Simulation summary

With DFT-r2SCAN, we obtain for hexagonal Zr2RuN (No. 194) (remark: without LO-TO splitting) a top optical phonon of 492 cm-1.
Calculations on orthorhombic Cd2AlCl5 (No. 23) with r2SCAN+rVV10 (remark: without LO-TO splitting) yield a top optical phonon of 483 cm-1.
With DFT-PBE, we obtain for tetragonal TaRhCo2 (No. 123) (remark: without LO-TO splitting) a top optical phonon of 246 cm-1.
With DFT-PBEsol, we obtain for cubic BAs (F-43m) (remark: without LO-TO splitting) a top optical phonon of 691 cm-1. When it is measured, the highest zone-centre phonon is 697.7 cm⁻¹ (zinc blende, single crystal, Raman spectroscopy).
With SevenNet-0 (machine-learned potential), we obtain for tetragonal LiZnSb (No. 129) (remark: without LO-TO splitting) a top optical phonon of 238 cm-1.
Calculations on trigonal HfZrCAs (No. 156) with SevenNet-l3i5 (machine-learned potential) (remark: doubtful: it relaxed to a cell whose proportions differ from the given one's by over 8%; without LO-TO splitting) yield a top optical phonon of 579 cm-1.
With DFT-r2SCAN, we obtain for hexagonal Mo2CSi (No. 187) (remark: without LO-TO splitting) a top optical phonon of 595 cm-1.
With DFT-PBEsol, we obtain for rock-salt RbBr (Fm-3m) (at 3 GPa) (remark: without LO-TO splitting) a top optical phonon of 119 cm-1. As measured, RbBr (Fm-3m) has a highest zone-centre phonon of 88 cm⁻¹ (film, far-infrared transmission).
Calculations on monoclinic SrZn(SCN)4 (No. 5) with DFT-r2SCAN (remark: without LO-TO splitting) yield a top optical phonon of 2209 cm-1.
Calculations on monoclinic Mo2S2SeTe (No. 8) with PET-OMat-S+D3(BJ) (machine-learned potential) (remark: without LO-TO splitting) yield a top optical phonon of 432 cm-1.
Calculations on monoclinic TlBiCl4 (No. 13) with r2SCAN+rVV10 (remark: without LO-TO splitting) yield a top optical phonon of 275 cm-1.
With DFT-r2SCAN, we obtain for wurtzite ZnSe (No. 186) (remark: without LO-TO splitting) a top optical phonon of 213 cm-1. Experiment gives ZnSe (zinc blende, F-43m) a highest zone-centre phonon of 205 cm⁻¹ (powder, 300 K, Raman scattering).